| Crystal | Symmetry | System | Functional | V/N [Å³/atom] | experiment |
|---|---|---|---|---|---|
| rock-salt HgO | - | at 4 GPa | DFT (PBEsol) | 13.9 | HgO (Imm2) at ambient pressure: volume = 16.13 Å³/atom (diffraction) |
| Mo$_{8}$Hg$_{3}$Se$_{16}$ | P$\bar{3}$m1, no. 164 | - | r2SCAN+rVV10 | 22.3 | - |
| BaCuAgSnS3Se | P1 | - | r2SCAN meta-GGA | 25.5 | - |
| Nb3Co6Si2 | Im-3m | - | r2SCAN meta-GGA | 12.4 | - |
| C$_{9}$H$_{11}$Cl$_{3}$N$_{2}$O$_{3}$ | P$\bar{1}$, no. 2 | - | r2SCAN+rVV10 | 10.8 | - |
| VTiHfN$_{3}$ | Imm2, no. 44 | - | r2SCAN meta-GGA | 10.0 | - |
| In$_{3}$PtPd$_{2}$Mg$_{3}$ | P$\bar{6}$2m, no. 189 | - | r2SCAN meta-GGA | 18.4 | - |
| Sn$_{2}$HfO$_{4}$ | P4$_{2}$/mbc, no. 135 | - | r2SCAN+rVV10 | 16.9 | - |